{"formula": "ScAu2AgGa2", "sg": "P-3m1", "case": "(11-20) facet, 8.9 Å slab", "xc": "r²SCAN+SOC", "work function [eV]": 4.42}
{"formula": "Zr2InN", "sg": "R-3m", "case": "(10-11) facet, top layer In, then Zr", "xc": "DFT (r2SCAN)", "work function [eV]": 3.89}
{"formula": "HfGeTe", "sg": "P4/nmm", "case": "(100) surface, 9.6 Å film", "xc": "hybrid DFT (HSE06)", "work function [eV]": 4.48}
{"formula": "B20 chromium monosilicide", "case": "(111) facet, top layer Si, then 3 Cr", "xc": "DFT (r2SCAN)", "work function [eV]": 4.66, "experiment": "CrSi (P213): work function = 3.47 eV (298 K)"}
{"formula": "Sr2Pd3In", "sg": "R-3m", "case": "(02-21) facet", "xc": "DFT (r2SCAN)", "work function [eV]": 2.94}
{"formula": "Mn2VGe", "sg": "Fm-3m", "case": "(110) facet", "xc": "DFT (r2SCAN)", "work function [eV]": 4.42}
{"formula": "Ba2PtCuZn6", "sg": "R-3m", "case": "(11-20) facet, 9.9 Å slab", "xc": "r²SCAN-L", "work function [eV]": 3.26}
{"formula": "LaPtSi2", "sg": "Cmcm", "case": "(110) facet", "xc": "DFT (r2SCAN)", "work function [eV]": 2.93}
{"formula": "FeCo3Ge", "sg": "Cmcm", "case": "(100) facet", "xc": "DFT (r2SCAN)", "work function [eV]": 4.68}
{"formula": "FePt (iron platinum)", "sg": "C2/m", "case": "(100) facet, 17.3 Å slab", "xc": "rev-vdW-DF2", "work function [eV]": 5.32}
{"formula": "AlB2-type U2Ti", "case": "(0001) facet", "xc": "DFT (r2SCAN)", "work function [eV]": 3.40}
{"formula": "CaLa3Au2", "sg": "Pmc2_1", "case": "(001) facet, top layer La, then Ca", "xc": "DFT (r2SCAN)", "work function [eV]": 2.65}
{"formula": "ordered Mg0.2Zn0.8Zr", "sg": "P4/mmm", "case": "(101) facet, 9.7 Å slab", "xc": "r²SCAN+SOC", "work function [eV]": 3.89}
{"formula": "OsSbS", "sg": "P21/c", "case": "(100) surface, ending in S over Os", "xc": "DFT (r2SCAN)", "work function [eV]": 4.88}
{"formula": "Ba3Au4", "sg": "Immm", "case": "(100) facet, 10.9 Å slab", "xc": "vdW-DF3-opt1", "work function [eV]": 3.17}
{"formula": "BaIrRh2In4", "sg": "R-3m", "case": "(10-10) surface, 3.9 Å film", "xc": "hybrid DFT (HSE06)", "work function [eV]": 3.69}
{"formula": "NbPS", "sg": "Immm", "case": "(001) facet", "xc": "r²SCAN+rVV10", "work function [eV]": 5.22}
{"formula": "SrAl4", "sg": "I4/mmm", "case": "(100) surface", "xc": "r²SCAN+rVV10", "work function [eV]": 3.72, "experiment": "SrAl4 (body-centred tetragonal, I4/mmm): work function = 3.05 eV (film, (001) face, UPS secondary electron cutoff)"}
{"formula": "hcp cobalt", "case": "(10-10) facet, top layer Co, then Co", "xc": "DFT (r2SCAN)", "work function [eV]": 4.75, "experiment": "Co (P63/mmc): work function = 4.97 eV (measured in UHV)"}
{"formula": "ScTi6C3O6", "sg": "P-31m", "case": "(2-1-12) surface", "xc": "DFT (r2SCAN)", "work function [eV]": 3.38}
{"formula": "CoB (cobalt monoboride)", "sg": "Pnma", "case": "(211) facet, non-spin-polarized", "xc": "DFT (r2SCAN)", "work function [eV]": 5.09}
{"formula": "Ca2CuNiN2", "sg": "P4_2/mnm", "case": "(112) facet", "xc": "DFT (r2SCAN)", "work function [eV]": 3.21}
{"formula": "Cu3Si (tricopper silicide)", "sg": "I4/mmm", "case": "(101) facet, top layer half a plane of Cu, then Cu, Cu and Si", "xc": "DFT (r2SCAN)", "work function [eV]": 4.68}
{"formula": "tetragonal pentatungsten trisilicide", "case": "(101) facet, top layer W, then Si", "xc": "DFT (r2SCAN)", "work function [eV]": 4.68}
{"formula": "SrMgPd4Sn2", "sg": "R-3m", "case": "(11-20) facet, 4.5 Å slab", "xc": "DFT (r2SCAN)", "work function [eV]": 3.76}
{"formula": "NiRu2Al3", "sg": "Cmmm", "case": "(100) facet, non-spin-polarized", "xc": "DFT (r2SCAN)", "work function [eV]": 4.78}
{"formula": "YPd5Ga2", "sg": "I4/mmm", "case": "(114) facet, top layer 2 Pd, then YPdGa2", "xc": "DFT (r2SCAN)", "work function [eV]": 4.42}
{"formula": "Ca3Ag2Al7", "sg": "R-3m", "case": "(01-12) facet, top layer AgAl2, then Ca", "xc": "DFT (r2SCAN)", "work function [eV]": 3.59}
{"formula": "Zr5Sn3P", "sg": "P6_3/mcm", "case": "(21-30) facet", "xc": "DFT (r2SCAN)", "work function [eV]": 4.21}
{"formula": "Ta2NbW2Mo4", "sg": "C2/m", "case": "(100) surface, 6.4 Å film", "xc": "DFT (PBEsol)", "work function [eV]": 4.38}
{"formula": "Nb3Se4", "sg": "P6_3/m", "case": "(11-20) facet, top layer Se, then Nb and NbSe", "xc": "DFT (r2SCAN)", "work function [eV]": 3.72}
{"formula": "FeCo5", "sg": "Cmmm", "case": "(151) facet", "xc": "DFT (r2SCAN)", "work function [eV]": 4.66}